Simulation summary

We ran r²SCAN+rVV10 on a CeSb2(110) slab (Cmce) (CeSb2 termination above CeSb2) and found that its surface formation energy is 0.94 J/m².
When LaIr2P2 (P4/nmm) is calculated with r2SCAN, the reflectivity at 450 nm is 39 %, the reflectivity at 550 nm is 46 %, the reflectivity at 633 nm is 45 % and the reflectivity at 650 nm is 44 %.
When BiGa2O5 (Pc) is calculated with r²SCAN+rVV10, the density ρ is 7.96 g cm⁻³, the formation energy with respect to competing phases is 35 meV atom⁻¹ and the energy of cohesion is 4.60 eV atom⁻¹.
When CsCP (R3m) is calculated with PBEsol+D3(BJ) (remark: doubtful), the hole effective mass m_h* harmonically averaged over directions is 2.056 m₀.
We ran PBEsol on Ni7Si (Fm-3m) and found that its formation energy is -0.24 eV atom⁻¹.
We ran r2SCAN on MgPbHg6Se8 (Pm) and found that its mean distance d_avg of the 4 nearest atoms from the Mg site is 2.604 angstrom.
We ran r²SCAN with HSE06 band edges on Co_Sb in BaSb2B2O7 (R32) and found that its number of unpaired spins in charge state +1 is 3, its number of unpaired spins in charge state 0 is 4 and its number of unpaired spins in charge state -1 is 3.
We ran r²SCAN+rVV10 on Na2SrP2S6·8H2O (C2/c) and found that its number of 3p electrons per sulfur atom in filled states is 4.6 and its barycentre of the filled part of the S 3p band referenced to the valence band edge E_v is -1.57 eV.
We ran r²SCAN+rVV10 on Al(HPO4)(H2PO4)·H2O (P2_1/c) and found that its electric field gradient V_zz at Al is 0.22 ×10²¹ V/m², its EFG asymmetry parameter η at the Al site is 0.85, its magnitude of the Al quadrupole coupling constant is 0.796 MHz and its highest Al NQR frequency is 0.216 MHz.
When YAu2Ga (R-3m) is calculated with r2SCAN, the reflectivity at 450 nm is 36 %, the reflectivity at 550 nm is 70 %, the reflectivity at 633 nm is 77 % and the reflectivity at 650 nm is 78 %.
As measured, TbVO4 (I41/amd) has a C66 of 13.1 GPa. When zircon-type TbVO4 is calculated with r²SCAN+D3, the elastic tensor component C33 is 333 GPa, the elastic tensor component C44 is 49.1 GPa and the elastic tensor component C66 is 16.1 GPa.
We ran r²SCAN+U on NiTi2O2(PO4)2 (P21/c) (at 600 K) and found that its heat-carrier mean free path (median) is 14 nm, its median heat-carrier speed is 3.7 km s⁻¹ and its median lifetime of heat-carrying phonons is 3.6 ps.
We ran G0W0 with spin-orbit coupling on ilmenite-type ZnGeO3 (R-3) and found that its theoretical band gap is 5.00 eV.
We ran PBEsol on La2Pd2O3N (Fmmm) and found that its lowest zone-centre optic mode frequency (negative when imaginary) is -318.0 1/cm.
We ran r2SCAN on Ni2RhAl3 (P4/mmm) and found that its average atomic basin volume of nickel from Bader analysis is 17.6 Å^3, its average atomic basin volume of rhodium from Bader analysis is 21.5 Å^3 and its average atomic basin volume of aluminum from Bader analysis is 5.6 Å^3.
When CaSc4Si3O13 (P63) is calculated with HSE06, the theoretical band gap is 5.86 eV.